First-principles data

formula; symmetry; system; functional; remark; result; observed
Li4FeWTe2O12; #1; -; r²SCAN+U; -; "electron mass (at 20° from [110]) 1.1 m_e; electron mass (at 17° from c) 1.3 m_e; electron mass (at 9° from [1−10]) 4.6 m_e"; -
Ca3DyBi3; Cc; -; r²SCAN+rVV10; -; volume 30.8 Å³ per atom; -
SrNiRuGa2; #119; -; DFT (r2SCAN); -; volume 18.8 Å³ per atom; -
Ti5MoRu4; P4/mmm; -; DFT (r2SCAN); -; "elastic constant (C11) 386 GPa; elastic constant (C12) 151 GPa; elastic constant (C13) 123 GPa; elastic constant (C33) 400 GPa; elastic constant (C44) 78.7 GPa; elastic constant (C66) 79.0 GPa"; -
Ac2O2Se; #164; at 300 K; DFT (r2SCAN); -; "lattice thermal conductivity 9.8 W/(m K); isotopically pure lattice thermal conductivity 9.9 W/(m K); lattice thermal conductivity in 100 nm grains 5.8 W/(m K); lattice thermal diffusivity 6.0 mm²/s; isochoric heat capacity 1.63 MJ/(m³ K); heat capacity weighted anharmonic linewidth percent of frequency 1.2"; -
C-type yttrium(III) oxide; -; complex formed by Ge on the Y site and Ge on the Y site (Ge_Y–Ge_Y); hybrid DFT (HSE06); -; "metastable transition level above valence band (-1/-2) 3.65 eV; metastable transition level below conduction band (-1/-2) 2.00 eV; metastable transition level above valence band (-2/-3) 5.21 eV; metastable transition level below conduction band (-2/-3) 0.45 eV"; -
melt-quenched amorphous SiN0.667 (mass density 2.742 g cm⁻³); -; -; r²SCAN+rVV10; a learned potential made the glass; pressure -1.0 GPa; -
(011) LaCuTe2 surface; #14; -; DFT (r2SCAN); -; surface energy 0.33 J/m²; -
La3AgO6; #10; Mg on the La site (Mg_La), site 2n at 0.39 0.5 0.23, in equilibrium with the phases into which the crystal would decompose; r²SCAN with HSE06 band edges; -; "formation energy with Fermi level at valence band top (charge +2) 0.40 eV; formation energy with Fermi level at valence band top (charge +1) 1.32 eV; formation energy with Fermi level at valence band top (charge -1) 3.48 eV"; -
Pt5Cu2Si; #55; -; DFT (r2SCAN); -; "mean Bader basin volume (Pt) 16.9 Å³; mean Bader basin volume (Cu) 9.8 Å³; mean Bader basin volume (Si) 8.0 Å³"; -
thallium pyrovanadate (Tl4V2O7); #164; (20-21) slab; DFT (r2SCAN); -; surface energy 0.28 J/m²; -
Sr2Au; #58; -; DFT (r2SCAN); -; volume 41.6 Å³ per atom; -
La2MgNi3Ge4; P-4m2; -; DFT (r2SCAN); -; "shear modulus 56.8 GPa; Young's modulus 144 GPa; Poisson ratio 0.27; density 7.02 g/cm³; hydrostatic bulk modulus 102 GPa; universal anisotropy index 0.29"; -
Ag3ClF4; #9; -; DFT (r2SCAN); -; electron effective mass 2.00 electron masses; -
Hf3Ni2Ge3; #63; -; DFT (r2SCAN); -; "nearest neighbours (Ni–Ge) 2.31 Å; nearest neighbours (Hf–Ge) 2.74 Å"; -
(100) Sc5Co surface; #12; 20.3 Å film; DFT (PBEsol); -; calculated band gap 0.00 eV; -
Fm-3m MgSe(100) on R-3m Sb2Te3(0001); -; -; r²SCAN+rVV10 with HSE06 band edges; -; "valence offset (film less substrate) -0.718 eV; conduction offset (film less substrate) 1.61 eV"; -
IrCo2CuAl4; #166; -; HISS; -; calculated band gap 0.00 eV; -
Sr3V2O6; P-1; -; r²SCAN+U; -; volume 13.2 Å³ per atom; -
CaHfRuO6; #163; -; DFT (r2SCAN); -; "field gradient Vzz (O) 4.72 ×10²¹ V/m²; field gradient's asymmetry (O) 0.55; quadrupole coupling size (O) 2.92 MHz; highest NQR line (O) 0.833 MHz"; -
Tl3Mn2GeCl9; #164; -; r²SCAN+U+rVV10; -; magnetic moment 0.00 μB per atom; -
Cs2Mg3ScF12; #166; -; DFT (r2SCAN); -; "magnetisation 0.041 T; spin polarisation at Fermi level -100 %"; -
LiFeGe2O6; #15; -; r²SCAN+U; -; "electron density of states mass 26 m_e; effective density of conduction states at 300 K 3.4e+21 per cm³; distance to the next conduction band of its spin 0.00 eV; hole mass 7.9 m_e; hole density of states mass 10 m_e; effective density of valence states at 300 K 8.5e+20 per cm³"; -
PdIrTe6; #148; -; r²SCAN+rVV10; -; "plasma frequency 3.69 eV; rms Fermi velocity 5.21 ×10⁵ m/s; resistivity times mean free path 20.1 ×10⁻¹⁶ Ω m²; lowest plasma frequency 3.20 eV; highest plasma frequency 4.53 eV; resistivity times mean free path along best axis 14.1 ×10⁻¹⁶ Ω m²"; -
SrAg2GeS2Se2; #1; P1 order with 56% unlike pairs; DFT (r2SCAN); -; volume 24.2 Å³ per atom; -
trititanium aluminide (Ti3Al); #59; -; DFT (r2SCAN); -; "plasma frequency 2.25 eV; rms Fermi velocity 2.02 ×10⁵ m/s; resistivity times mean free path 21.1 ×10⁻¹⁶ Ω m²; lowest plasma frequency 1.79 eV; highest plasma frequency 2.80 eV; resistivity times mean free path along best axis 14.7 ×10⁻¹⁶ Ω m²"; -
La2Pt4Sn3Ge; #115; -; DFT (r2SCAN); -; calculated band gap with spin-orbit coupling 0.00 eV; -
YTi(PO4)2; #5; -; r²SCAN+U; -; electron effective mass 13.00 electron masses; -
Au2Sn; #62; -; DFT (r2SCAN); -; "permittivity at 633 nm (ε1) -25; permittivity at 633 nm (ε2) 24"; -
EuIn2As2; #194; -; PBE0; -; calculated least direct gap 0.34 eV; EuIn2As2 (P63/mmc): band gap = 0.1 eV (doped, infrared interband onset)
Ca4Pd2Ag3; #164; -; DFT (r2SCAN); -; "unscreened plasma energy of free electrons 4.26 eV; least unscreened plasma energy over polarisations 4.13 eV; lowest plasmon 9.83 eV; plasmonic quality −ε1/ε2 at 633 nm 1.1; sunlight absorbed by an opaque piece 32 %; daylight through a 10 nm film 45 %"; -
In2Cu2Hf2Se5S; #6; -1.5% uniaxial strain along [100]; hybrid DFT (HSE06); -; calculated band gap 0.92 eV; -